Al4BaO8Sr (space group No. 4) | derived from diffusion Monte Carlo on cohesion (with LDA's fixed nodes) and from the RPA on formation and cohesion (on r2SCAN's orbitals) | shortfall of the RPA's cohesive energy: 0.27 eV per atom
La5PtGa2 (space group Pbam) | r2SCAN | mean Bader basin volume (La): 26.8 Å³ | mean Bader basin volume (Pt): 35.8 Å³ | mean Bader basin volume (Ga): 35.5 Å³
InLa5Te4 (space group No. 87) | HSE06 | computed band gap with spin-orbit coupling: 0.00 eV
β-Br3Sb | r2SCAN+rVV10 | mean Bader basin volume (Sb): 24.0 Å³ | mean Bader basin volume (Br): 36.2 Å³
La3Mg3PtAu2 (space group P-62m) | r2SCAN | field gradient Vzz (La): -2.01 ×10²¹ V/m² | field gradient's asymmetry (La): 0.91 | quadrupole coupling size (La): 10.0 MHz | highest NQR line (La): 1.96 MHz | field gradient Vzz (Mg): 0.81 ×10²¹ V/m² | field gradient's asymmetry (Mg): 0.35
CuNiPt2Ti2Zn2 (space group No. 115) | PBEsol | formation energy: -0.55 eV/atom
Ag2O7V2 (space group No. 12) | r2SCAN | electrons per atom (filled shells, Ag 4d): 9.4 | band centre from the valence band top (filled shells, Ag 4d): -2.76 eV | electrons per atom (filled shells, V 3d): 2.9 | band centre from the valence band top (filled shells, V 3d): -3.81 eV | electrons per atom (filled shells, O 2p): 4.8 | band centre from the valence band top (filled shells, O 2p): -3.06 eV
WC-type MoP (0001)/M'-GdTaO4 (001) junction | r2SCAN+rVV10 | shortest distance across: 1.97 Å | interface dipole: -0.37 eV
Sr2NiAuP2 (space group P-6m2) | r2SCAN | formation energy: -0.96 eV/atom
α-PbO2-type O2Sn | r2SCAN | static dielectric constant: 11.6 [lab value: O2Sn (P42/mnm): static permittivity 9 (ceramic)]
Cl6CsKNp (space group No. 163) | r2SCAN+rVV10 shifted to the HSE06 gap | onset of direct absorption at 1 per μm: 3.63 eV | computed onset above band gap: 0.06 eV | onset of direct absorption at 10 per μm: 5.00 eV | direct absorption at 589 nm: 0.00 per μm | efficiency of an ideal solar cell 0.5 μm thick by direct absorption: 0.5 %
Ag2S8U3 (space group No. 12) | r2SCAN+rVV10 | electron density of states mass: 1.6 m_e | effective density of conduction states at 300 K: 4.9e+19 per cm³ | distance to the next conduction band of its spin: 0.33 eV | distance to the conduction bottom of the other spin: 0.22 eV | hole mass: 1.7 m_e | hole density of states mass: 3.8 m_e
C22H28Cl6O9 (space group R3m) | r2SCAN+rVV10 | mean Bader charge (C): 0.30 e | mean Bader charge (H): 0.20 e | mean Bader charge (O): -1.17 e | mean Bader charge (Cl): -0.26 e
Ba6Ge5N2 (space group Pmmn), (001) surface, ending in 2 Ba over BaGe2 | r2SCAN | outer atoms move out from slab middle (Ba): 0.03 Å
CoMnTa2 (space group No. 225) | r2SCAN | colour CIELAB (L*): 77 | colour CIELAB (a*): -1 | colour CIELAB (b*): -2 | colour CIELAB (C*): 2
SnAs3 (space group Pmm2) | r2SCAN | nearest neighbours (As–As): 2.52 Å | nearest neighbours (Sn–As): 2.69 Å
CaTe4Y2 (space group No. 10) | r2SCAN | computed band gap: 0.97 eV
Al18Mg3V2 (space group No. 227) | r2SCAN | field gradient Vzz (V): -1.21 ×10²¹ V/m² | field gradient's asymmetry (V): 0.00 | quadrupole coupling size (V): 1.52 MHz | highest NQR line (V): 0.326 MHz
Be2MgTe3 (space group No. 9), I-for-Te substitution (I_Te), on the 4a site, fractional coordinates 0.36, 0.4, 0.1 | r2SCAN+rVV10 with HSE06 band edges | emission width at 300 K (hole capture at charge 0): 0.51 eV
Br6Na2SnTl (space group No. 146) | r2SCAN+rVV10 | electron effective mass: 8.50 m_e
Ba6Bi2SbP (space group P21/c) | r2SCAN+rVV10 | gap slope with pressure: 19.8 meV/GPa | computed gap slope with log volume: -0.49 eV | computed least direct gap slope with log volume: -0.43 eV | hydrostatic bulk modulus: 24.9 GPa
NbN (space group Fm-3m) | r2SCAN | plasma frequency: 9.72 eV | rms Fermi velocity: 9.53 ×10⁵ m/s | resistivity times mean free path: 5.12 ×10⁻¹⁶ Ω m² [lab value: NbN (Fm-3m): plasma energy 10.6 eV (film, ellipsometry)]
RuPt2Al3 (space group P4/mmm) | r2SCAN | width of hyperbolic range: 0.00 eV | mean interband ε2 from 800 to 2500 nm: 23
C14H12O4S (space group No. 9) | r2SCAN+rVV10 | formation energy: -0.19 eV/atom
H3RuZr (space group No. 63) | r2SCAN+rVV10 | density: 7.42 g/cm³ | energy above competing phases: -72 meV/atom | cohesive energy: 4.40 eV/atom | states at Fermi level: 0.21 per eV per atom
Imma SiB3(110) on 6H SiC(10-10) | r2SCAN+rVV10 | shortest distance across: 1.57 Å
CuFe2Rh3S8 (space group No. 160), 600 K | r2SCAN | cubic forces at classical thermal displacements percent of harmonic: 24 | four phonon percent of heat carrying phonons scattering: 10 | tunnelling percent of conductivity: 5
Cu2MgSnTe4 (space group I-42m) | r2SCAN+rVV10 | shear modulus: 19.4 GPa | Young's modulus: 51.4 GPa | Poisson ratio: 0.33 | density: 5.49 g/cm³ | hydrostatic bulk modulus: 49.9 GPa | universal anisotropy index: 0.83
Li3PrPm2Se6 (space group C2/m) | r2SCAN | electron density of states mass: 1.1 m_e | effective density of conduction states at 300 K: 3e+19 per cm³ | distance to the next conduction band: 0.55 eV | hole mass: 0.74 m_e | hole density of states mass: 1.4 m_e | effective density of valence states at 300 K: 4.3e+19 per cm³
Ag3Br6I2U (space group No. 12) | r2SCAN+U | band centre from the valence band top (filled shells, I 5p): -1.71 eV | electrons per atom (filled shells, Br 4p): 5.2 | band centre from the valence band top (filled shells, Br 4p): -2.71 eV
rock-salt CTa, vacancy-mediated Ti diffusion on the Ta sublattice | r2SCAN (remark: The lowest form has the vacancy as far from the guest as the definition allows, so they may repel, and be kept together only by the definition) | migration barrier (in all three dimensions): 5.32 eV | top of the highest hop in which the guest moves: 4.54 eV
Cl6Cs2Zr (space group No. 164), +1.5% [1-100] uniaxial strain, lateral dimensions fixed | PET-OMAD-S (machine-learned potential) (remark: without LO-TO splitting) | highest zone-center phonon: 312 cm-1